First-principles data

According to r2SCAN0, ordered ZrS₁.₅Se₀.₅ (Pm) has a calculated smallest direct gap of 2.596 eV.
At the GW (G₀W₀@PBEsol) level, lithium niobate (P4mm) shows a calculated smallest direct gap of 4.441 eV. In experiments on LiNbO3 (R3c), the smallest direct gap is 3.8 eV (single crystal, optical absorption).
At the r2SCANh level, anatase hafnium oxide shows a calculated smallest direct gap of 6.160 eV. In the lab, HfO2 (monoclinic, P21/c) shows a smallest direct gap of 5.61 eV (powder, 300 K, diffuse reflectance).
According to HSE06, MgZn₂O₃ (P31m) has a calculated smallest direct gap of 3.252 eV. As measured, MgZn2O3 (alloy, P63mc) has a band gap of 3.99 eV (film, optical transmission).
At the HSE06 level, Zn₄InGaO₇ (P6₃/mmc) (uniaxial strain ∥ [1-100]: +3%) shows a calculated smallest direct gap of 2.717 eV.
According to HSE06, cadmium silicon phosphide (I-42d) (+1% biaxial strain parallel to (100)) has a calculated smallest direct gap of 2.080 eV. As measured, unstrained CdSiP2 (I-42d) has a smallest direct gap of 2.65 eV (298 K).
At the HSE06 level, CsZn4P3 (R-3m) shows a calculated smallest direct gap of 1.295 eV.
According to HISS, InGa₃BP₅(11-20) surface (R3m) (t_film = 5.7 Å) (remark: doubtful: the cells may differ in a second way, such as a distortion that only some of them made, so their differences needn't come from the stated change) has a calculated smallest direct gap of 0.974 eV.